Calculated properties

According to hybrid DFT (HSE06), Li11Ta3O9F4 (Cm) has a theoretical energy gap of 2.72 eV.

At the DFT-PBEsol level, ScTiGe (Pnma) shows a crystallographic density Dx of 5.08 g/cm^3 and a total DOS at the Fermi energy of 1.21 per eV per atom.

At the DFT (r2SCAN) level, the barium yttrium iridium oxide Ba2YIrO6 (Fm-3m) shows a crystallographic density Dx of 7.42 g/cm^3, an energy relative to competing phases of -54 meV per atom, an energy of cohesion of 5.87 eV/atom and a total DOS at the Fermi energy of 0.30 per eV per atom.

At the DFT (r2SCAN) level, the vanadium tungsten nitride VW3N4 (P-6m2) (remark: without LO-TO splitting) shows a highest phonon wavenumber at q = 0 (without LO–TO splitting) of 587 1/cm.

At the SevenNet-l3i5 (machine-learned potential) level, the indium gallium aluminum oxide In2GaAlO6 (R3) shows an elastic stiffness constant C44 of 70.21 GPa, a highest Γ-point phonon frequency of the simulation cell of 638.3 1/cm, a ΔE_mix vs. R3 In3AlO6 and R3 Ga3AlO6 of 4.639 meV per atom, a Poisson's ratio (Hill) of 0.313, a polycrystalline longitudinal sound velocity of 6.732 km/s and a polycrystalline shear wave velocity of 3.514 km/s.

At the DFT (r2SCAN) level, intermetallic LaCuAl3 (I4mm) shows an average volume per atom of 19.6 Å3/atom.

At the DFT (r2SCAN) level, intermetallic Ba7PdZn (C2/m) shows an average volume per atom of 50.9 Å3/atom.

At the DFT (r2SCAN) level, the silver oxide Ag3O2 (R-3m) shows a crystallographic density Dx of 7.16 g/cm^3, an energy of cohesion of 2.89 eV/atom and a total DOS at the Fermi energy of 0.592 per eV per atom.

At the DFT (r2SCAN) level, the calcium lead phosphide CaPb2P2 (P-3m1) shows an E_form of -0.63 eV/atom.

According to DFT-PBEsol, 3C-SiC (F-43m) (-1.5% biaxial strain in the (111) plane) has a theoretical direct gap Eg,dir of 4.350 eV. In experiments on unstrained SiC (3C, F-43m), the smallest direct gap is 6.0 eV (298 K).

At the r2SCAN+rVV10 level, intermetallic LaBi2 (I4/mmm) shows a crystallographic density Dx of 9.35 g/cm^3, an energy of cohesion of 3.87 eV/atom and a total DOS at the Fermi energy of 0.74 per eV per atom.

According to DFT (r2SCAN), the lithium manganese telluride LiMn3Te4 (R-3m) has a maximum on-site magnetic moment of 4.32 μB, a magnetization of 0.25 T, a modulus of the electron spin polarization P(EF) of 74 % and a FM stabilisation energy against the most favourable competing order of -20.8 meV per magnetic atom.

At the DFT (r2SCAN) level, the lanthanum nickel boride LaNi2B2 (I4/mmm) shows an average volume per atom of 13.5 Å3/atom.

According to DFT-PBE, BaHfN2 (P4/nmm) has a VB1–VB2 splitting at the VBM of 0.00 eV.

At the DFT-PBEsol level, antiperovskite Ni3ZnN shows an average volume per atom of 10.2 Å3/atom.

According to DFT-PBE, a two-dimensional (2D) nanosheet of BiSbSe3 (R3m) (1L) (remark: doubtful: it includes the strain energy of another functional's geometry) has an energy of cleavage of -0.05 J/m2.

According to DFT-PBEsol, NbTaMo2 (Fm-3m) (remark: without LO-TO splitting) has a highest phonon wavenumber at q = 0 (without LO–TO splitting) of 250 1/cm.

At the PET-MAD-S 1.6 (machine-learned potential) level, osbornite (titanium nitride) (under an applied pressure of 3 GPa) shows an average volume per atom of 9.4 Å3/atom. Measurements on TiN (Fm-3m) at ambient pressure find a volume of 9.51 Å³/atom (diffraction).

According to DFT (r2SCAN), SnSi2O6 (C2) has a total magnetic moment per atom of 0.00 μ_B/atom.

At the r2SCAN+rVV10 level, the lutetium scandium tungsten nitride LuScW2N6 (C2/c) shows a crystallographic density Dx of 8.10 g/cm^3, an energy relative to competing phases of 23 meV per atom and an energy of cohesion of 6.64 eV/atom.

According to PET-OMat-S+D3(BJ) (machine-learned potential), a sheet of W2MoS4Se2 (Cm) (2 layers) has an energy of cleavage of 0.55 J/m2.

According to DFT (r2SCAN), intermetallic CaAu4In (Cmmm) has a crystallographic density Dx of 12.25 g/cm^3, an energy relative to competing phases of 62 meV per atom, an energy of cohesion of 3.49 eV/atom and a total DOS at the Fermi energy of 0.45 per eV per atom.

At the DFT (r2SCAN) level, the gold vanadium sulfide AuVS2 (P63/mmc) (without spin polarization) shows a modulus of elasticity in shear of 56 GPa and a Young's modulus of elasticity of 145 GPa.

At the DFT (r2SCAN) level, FeSi-type RuSi (P213) shows an E_form of -0.65 eV/atom. Experimentally, RuSi (phase not stated) has a formation enthalpy of -84.098 kJ/mol.